First-principles data

PBEsol gives orthorhombic TaTiW₂ [#44] a heat of formation of -0.07 eV per atom.

r²SCAN gives monoclinic Sc₄Pd₂Cu₃ [#12] a heat of formation of -0.46 eV per atom.

PBEsol gives tetragonal TaW₂Mo₃ [#139] a heat of formation of -0.10 eV per atom.

r2SCAN+rVV10 gives monoclinic C₁₆H₁₀N₄O₄PbS₂ [#13] a heat of formation of -0.26 eV per atom.

r²SCAN predicts that orthorhombic YZn₃As₃ [#62] has a heat of formation of -0.62 eV per atom.

r²SCAN predicts that Mg2Pt9Bi [P4/mmm] has a heat of formation of -0.45 eV per atom.

r2SCAN+U predicts that KMnHP3O10 [P-1] has a heat of formation of -2.31 eV per atom.

MACE-MPA-0 (machine-learned potential) predicts that tetragonal Pr₂Ti₂O₅S₂ [#139] has a heat of formation of -2.99 eV per atom.

r2SCAN+rVV10 gives monoclinic MoGeBi [#12] (no spin) a heat of formation of -0.05 eV per atom.

HSE06 predicts that cubic FrCsTiCl₆ [#216] has a heat of formation of -1.99 eV per atom.

r2SCAN+rVV10 gives hcp Ar [#194] a heat of formation of -0.11 eV per atom.

mBEEF predicts that tetragonal TiPtAl₅ [#123] has a heat of formation of -0.62 eV per atom.

vdW-DF2 gives monoclinic PbHgSeTe [#10] a heat of formation of -0.30 eV per atom.

mBEEF gives tetragonal Ti₂FePt [#123] (remark: doubtful: it includes the strain energy of another functional's geometry) a heat of formation of -0.65 eV per atom.

r2SCAN+D3(BJ) predicts that monoclinic Sb₄S₂TeSe₃ [#6] has a heat of formation of -0.28 eV per atom.

r²SCAN predicts that monoclinic La₂PdZn [#11] has a heat of formation of -0.56 eV per atom.

PET-MAD-S 1.6 (machine-learned potential) predicts that tetragonal Ta₃Pd₂ [#139] has a heat of formation of -0.28 eV per atom.

optB88-vdW gives tetragonal Ti₂AlSb₃ [#115] a heat of formation of -0.36 eV per atom.

r²SCAN gives orthorhombic Li₄SrGa [#51] a heat of formation of -0.14 eV per atom.

PET-OMat-S (machine-learned potential) predicts that MnFe2Ga3 [Cmmm] has a heat of formation of -0.14 eV per atom.

r²SCAN predicts that monoclinic LaNi₂B₂ [#15] has a heat of formation of -0.48 eV per atom.

r²SCAN predicts that tetragonal MgGa₄Al₄ [#139] has a heat of formation of 0.06 eV per atom.

vdW-DF-cx gives tetragonal AuIn₂ [#140] (remark: doubtful: it includes the strain energy of another functional's geometry) a heat of formation of -0.15 eV per atom. Measurements on AuIn2 (Fm-3m) find a formation enthalpy of -18 kcal/mol (298.15 K).

r2SCAN+D3(BJ) predicts that monoclinic Pt₃S₄TeSe [#8] has a heat of formation of -0.46 eV per atom.

PET-OMAD-S (machine-learned potential) predicts that rhombohedral V₂AlC [#160] has a heat of formation of -0.57 eV per atom. Experiment gives V2AlC (P63/mmc) a formation enthalpy of -188 kJ/mol (at 298 K, from a reaction's equilibrium temperature).

r²SCAN gives monoclinic K₃VMo₃O₁₃·2H₂O [#12] a heat of formation of -2.00 eV per atom.

optB88-vdW gives rhombohedral IrCu [#166] a heat of formation of 0.09 eV per atom.

PBEsol predicts that cubic K₃MoS₄ [#217] has a heat of formation of -0.95 eV per atom.

r²SCAN predicts that tetragonal Mg₅RhIn₂ [#139] has a heat of formation of -0.20 eV per atom.

r2SCAN+rVV10 gives orthorhombic CsLi₂TlSiO₄ [#46] a heat of formation of -2.20 eV per atom.

PBEsol predicts that cubic KAcCl₄ [#227] has a heat of formation of -2.33 eV per atom.

r2SCAN+U predicts that triclinic Er₅V₂O₁₂ [#2] has a heat of formation of -3.58 eV per atom.